Experimental results

In the laboratory, CuInSe2 (I-42d, chalcopyrite) shows an electron mass of 0.08 m_e.

According to lab measurements, GaSb (F-43m) has an electron mass of 0.042 m_e.